First-principles data

formula  symmetry  system  theory  remark  result  lab value
CH3CsN2O  P2_12_12_1, #19  -  r2SCAN+rVV10 shifted to the HSE06 gap  -  photon energy hν at the 1 per micron onset of direct absorption 6.13 eV; calculated excess of the optical onset over the energy gap 0.31 eV; photon energy hν at the 10 per micron onset of direct absorption 6.44 eV; direct contribution to the absorption coefficient at 589 nm 0.00 per μm; maximum theoretical PV efficiency for a 0.5-micrometer-thick absorber (direct absorption only) 0.0 %  -
Cu2CdGeTe2Se2  Fmm2, #42  Sb-on-Ge substitution  r2SCAN+rVV10 with HSE06 band edges  -  (+/0) defect level above the top of the valence band 0.45 eV; (+/0) defect level below the bottom of the conduction band 0.16 eV  -
HgZnTe2  I-42d  -  r2SCAN and r2SCAN+rVV10  -  ε∞ 10.3; ionic dielectric constant 5.35; refr. index 3.22; optical birefringence 0.044; reflectivity below the band gap 0.276; electronic polarizability volume 22.5 Å³ per formula unit  -
PbZrO3  R-3c, #167  holes  HSE06 + spin-orbit coupling  -  S (300 K, doping 1e+18 cm⁻³) 553 μV/K; S (300 K, doping 1e+19 cm⁻³) 356 μV/K; S (300 K, doping 1e+20 cm⁻³) 171 μV/K; S (300 K, doping 1e+21 cm⁻³) 53 μV/K  -
SrCa2PN  P4/mmm, #123  negative charge carriers (e⁻)  r2SCAN + spin-orbit coupling  The undoped crystal's own electrons and holes change the coefficient by 10 μV/K or more up to 10¹⁸ per cm³ at 900 K, and the second set's often at heavier doping and lower temperature too. Those values hang on the gap, and on giving electrons and holes the same relaxation time. r2SCAN usually makes a gap too narrow. HSE06 gives these bands a gap of 1.17 eV  S (900 K, doping 1e+18 cm⁻³) -420 μV/K; S (900 K, doping 1e+19 cm⁻³) -339 μV/K; S (900 K, doping 1e+20 cm⁻³) -169 μV/K  -
ScZn3  Fm-3m  -  DFT (r2SCAN)  -  ε2^inter(3 eV) 18; ε2^inter(5 eV) 9.2  -
ordered CdGe0.5Si0.5As2  I-4, #82  negative charge carriers (e⁻)  r2SCAN + spin-orbit coupling  The undoped crystal's own electrons and holes change the coefficient by 10 μV/K or more up to 10¹⁸ per cm³ at 900 K, and the second set's often at heavier doping and lower temperature too. Those values hang on the gap, and on giving electrons and holes the same relaxation time. r2SCAN usually makes a gap too narrow. HSE06 gives these bands a gap of 1.01 eV  maximum PF/τ at room temperature with a Seebeck coefficient of at least 100 μV/K in magnitude 0.89 ×10¹⁰ W/(m K² s); maximum PF/τ at 600 K with a Seebeck coefficient of at least 100 μV/K in magnitude 3.4 ×10¹⁰ W/(m K² s)  -
SrNi2S4  P2_1/m, #11  -  r2SCAN shifted to the HSE06 gap  -  refractive index at 589 nm at 4° to the c axis 3.19; n (E ∥ b, λ = 589 nm) 3.41; refractive index n for 589 nm light polarised nearly normal to the b–c plane 4.11  -
InAl2Sb3  Cc  Sb vacancy, site 4a at 0.13 0.09 0.39  r2SCAN+rVV10 with HSE06 band edges  -  ZPL (e⁻ capture at q = 0) 1.17 eV; Franck–Condon relaxation energy on electron trapping by the 0 charge state 0.28 eV; mean phonon energy of the q → q − 1 electron-capture transition with q = 0 16 meV; classical ΔEb for nonradiative electron capture at charge 0 0.72 eV; Eem (radiative e⁻ capture, initial charge 0) 0.90 eV; emission linewidth at room temperature for electron capture by the 0 charge state 0.29 eV  -
HfMo2O8  P-3m1, #164  -  r2SCAN + spin-orbit coupling  -  valence-band spin splitting 0.00 meV; linear-in-k valence-band spin-splitting parameter 0.00 eV Å; conduction band spin-splitting energy 0.00 meV; CB spin-splitting coefficient α 0.00 eV Å  -
Hf6NiSb2  P-62m, #189  -  DFT (r2SCAN)  -  ⟨V_Bader⟩(Hf) 17.6 Å3; ⟨V_Bader⟩(Ni) 20.2 Å3; ⟨V_Bader⟩(Sb) 29.2 Å3  -
Pr3GeO5(PO4)  P2_1/c, #14  -  DFT (r2SCAN)  -  V/N 13.9 Å³ per atom  volume = 13.76 Å³/atom (diffraction)